Calculated properties

wurtzite magnesium monosulfide [P6_3mc, no. 186] / DFT (PBEsol) / lowest eigenvalue of the piezoelectric strain tensor d_3jk (field along polar axis 3): -7.8 pC/N / k²_max (thickness-shear mode): 12.7 % / largest thin-film transverse piezoelectric coefficient e31,f: 0.66 C/m2 / maximum piezoelectric energy-harvesting FOM (e31,f)²/(ε_0ε_r): 6.2 GPa
vacancy-ordered double perovskite cesium hexachlorostannate(IV), +0.5% biaxial strain in the (001) plane / DFT (PBEsol) / lowest zone-centre optic mode frequency (negative when imaginary): 45.21 cm⁻¹
NiBa2O3 [Cmcm, no. 63] / PBE+U / V/N: 18 Å^3/atom
ZrAg3KTe4 [P-43m, no. 215] / r2SCAN+rVV10 / density: 5.09 g cm⁻³ / formation energy with respect to competing phases: 100 meV atom⁻¹ / cohesive energy of the solid: 3.49 eV per atom
Pt3Al3Sn4 [Im-3m] / DFT (PBE) / density: 9.25 g cm⁻³ / formation energy with respect to competing phases: 242 meV atom⁻¹ / cohesive energy of the solid: 4.35 eV per atom / total density of states (TDOS) at EF: 0.35 per eV per atom
marcasite-type nickel diarsenide, (010) facet, 5.8 Å film / MACE-MPA-0 (machine-learned potential) / surface formation energy: 0.7 J/m2
AlPbB2O5F [Cm, no. 8] / DFT (r2SCAN) / density: 4.97 g cm⁻³ / cohesive energy of the solid: 6.02 eV per atom
HfSiC2 [R3m], -2.4% biaxial strain in the (0001) plane / DFT (r2SCAN) / calculated VBM–CBM gap: 1.5 eV
MoW4C5 [P-6m2, no. 187], compare: mixture / RPBE against the same mixture / energy above the competing-phase mixture (RPBE): 1 meV atom⁻¹
sodium metaphosphate [C2, no. 5] / hybrid DFT (HSE06) / V/N: 13 Å^3/atom; vs measured: NaPO3 (P21/c): volume = 13.00 Å³/atom (diffraction)
hexagonal titanium diboride, -2.4% uniaxial strain along [1-100] / PET-MAD-S 1.6 (machine-learned potential) / lowest zone-centre optic mode frequency (negative when imaginary): 489.9 cm⁻¹
infinite-layer CuCaO2, u: 12.0, double counting: following, kelvin: 600 / PBEsol+DMFT at 600 K with U = 12 eV / proportion of states on the magnetic ions at the poorer edge of the DMFT band gap, defined as 0 if the gap is absent or set by a broad band: 59 %